{"compound": "rock-salt TiN", "space_group": "Fm-3m", "system": "C substituting for N, 1 in 16", "method": "PBE", "remark": "doubtful", "substitutional energy [eV]": 1.4}
{"compound": "MgPt2Si", "space_group": "P2_1, monoclinic", "method": "r2SCAN", "density ρ [g/cm3]": 11.97, "energy relative to competing phases [meV per atom]": 54, "E_coh [eV per atom]": 5.22, "density of states at the Fermi level [per eV per atom]": 0.25}
{"compound": "B2 ScRu", "space_group": "Pm-3m, cubic", "method": "LDA", "K0 [GPa]": 168}
{"compound": "La2CCl2", "space_group": "P-3m1, trigonal", "method": "PBE", "total magnetic moment per atom [μ_B/atom]": 0.0}
{"compound": "TaNbC2", "space_group": "P-4m2", "method": "r2SCAN", "elastic stiffness constant C13 [GPa]": 174.7, "elastic stiffness constant C33 [GPa]": 326.5, "elastic stiffness constant C44 [GPa]": 89.36, "Poisson's ratio (Voigt–Reuss–Hill average)": 0.335, "longitudinal wave speed cL in a polycrystal [km s⁻¹]": 6.190, "polycrystalline shear wave velocity [km s⁻¹]": 3.087}
{"compound": "EuNi12B6", "space_group": "R-3m, rhombohedral", "method": "PBE", "largest atomic magnetic moment [μ_B]": 6.61, "volume magnetization μ0M [T]": 0.00, "abs(P(EF)) [%]": 0.0, "E(lowest non-FM order) − E(FM) [meV per magnetic atom]": -3}
{"compound": "Li4UO5", "space_group": "I4/m", "method": "HSE06", "computed min. direct gap [eV]": 4.10}
{"compound": "Ba2Al2GeSi", "space_group": "P-6m2, hexagonal", "method": "r2SCAN", "density ρ [g/cm3]": 4.22, "energy relative to competing phases [meV per atom]": 2, "E_coh [eV per atom]": 3.82, "density of states at the Fermi level [per eV per atom]": 0.46}
{"compound": "CsB(OH)4", "space_group": "P4/n, tetragonal", "system": "without spin polarization", "method": "r2SCAN", "formation energy from the elements [eV per atom]": -1.6}
{"compound": "TaNbO5", "space_group": "P2/m, monoclinic", "system": "under biaxial strain of -1.5% in the (010) plane", "method": "PBEsol", "unit cell dimension a [Å]": 6.101, "b [Å]": 3.801, "unit cell dimension c [Å]": 7.220, "density ρ [g/cm3]": 7.019, "average nearest-neighbour interatomic distance [Å]": 1.939, "shortest Ta nearest-neighbour distance [Å]": 1.917}
{"compound": "NaYCu2O4", "space_group": "P4/mmm, tetragonal", "method": "a learned potential, quasi-harmonic to first order, on a structure that the potential relaxed and DFT didn't", "direction-averaged linear CTE at 300 K (MLIP) [ppm/°C]": 14.5, "average Grüneisen parameter at 300 K from a machine-learning potential": 1.32, "αV KT (300 K, ML potential) [MPa/K]": 3.89, "linear thermal expansion coefficient along the a axis at 300 K from a machine-learning potential [ppm/°C]": 7.6, "αb (300 K, MLIP) [ppm/°C]": 7.6, "axial thermal expansivity (1/c)(dc/dT) at 300 K from an ML potential [ppm/°C]": 28.2}
{"compound": "Cu15Si4-type Li15Ge4", "method": "r2SCAN", "width of the spectral range with hyperbolic behavior [eV]": 0.00, "chroma in the L*a*b* color space": 7, "color coordinate L*": 71, "redness (a*)": -6, "color coordinate b*": 3, "minimum ħω_p over polarizations [eV]": 1.69}
{"compound": "ThAsH", "space_group": "P4/nmm", "method": "PBE", "atomic volume [Å³/atom]": 18}
{"compound": "KCuTe", "space_group": "P6_3/mmc, hexagonal", "system": "gap: HSE06, wavelength: 589, thickness: 500", "method": "r2SCAN with spin-orbit coupling, by independent particles and with the shift to HSE06's gap, at long wavelengths", "long-wavelength refractive index (IPA + SOC)": 2.48, "static birefringence Δn (IPA, with SOC)": 0.560}
{"compound": "CsAu3", "space_group": "P6/mmm, hexagonal", "method": "r2SCAN", "minimum ħω_p over polarizations [eV]": 1.47, "solar absorptance of a flat surface [%]": 62, "plasmonic figure of merit −ε′/ε″ at 555 nm": 0.00, "reflectivity at 555 nm [%]": 36, "reflectivity difference ΔR between polarisations at λ = 555 nm [points]": 35}
{"compound": "Cd2HgS3", "space_group": "Imm2", "method": "PBEsol", "density ρ [g/cm3]": 5.764, "average nearest-neighbour interatomic distance [Å]": 2.530, "unit cell dimension a [Å]": 4.143, "b [Å]": 12.41, "unit cell dimension c [Å]": 5.845, "mean distance d_avg of the 4 nearest atoms from the Hg site [Å]": 2.548}
{"compound": "ScZr", "space_group": "Pmma", "method": "PET-OMAD", "thermal pressure coefficient at 300 K from a machine-learning potential [MPa/K]": 1.39}
{"compound": "Mn3Co6Sn2As", "space_group": "I4/mmm", "system": "double counting: fixed, kelvin: 600", "method": "PBEsol+DMFT at 600 K with a fixed double counting, paramagnetic", "PM-state E_gap (DMFT) [eV]": 0.0, "largest screened local moment along one axis from paramagnetic DMFT [μ_B]": 3.5, "largest instantaneous local magnetic moment along one axis from DMFT [μ_B]": 3.69}
{"compound": "TaW2C", "space_group": "I4/mmm, tetragonal", "method": "r2SCAN", "transport spin polarization (negative if minority spins dominate) [%]": 0.0}
{"compound": "palladium diselenide", "space_group": "Pnnm, orthorhombic", "method": "r2SCAN", "atomic volume [Å³/atom]": 23, "experiment": "PdSe2 (Pbca): volume 21.20 Å³/atom (diffraction)"}
{"compound": "AlCu", "space_group": "R-3m, rhombohedral", "method": "r2SCAN", "atomic volume [Å³/atom]": 13, "experiment": "AlCu (C2/m): volume 14.03 Å³/atom (diffraction)"}
{"compound": "Ba3SrCl8", "space_group": "Pm-3m", "method": "PBEsol", "K0 [GPa]": 35}
{"compound": "double perovskite Cs2AgInF6", "method": "PBE0", "formation energy from the elements [eV per atom]": -2.5}
{"compound": "Ti2CP", "space_group": "P6_3/mmc, hexagonal", "method": "PBEsol", "formation energy from the elements [eV per atom]": -1.1}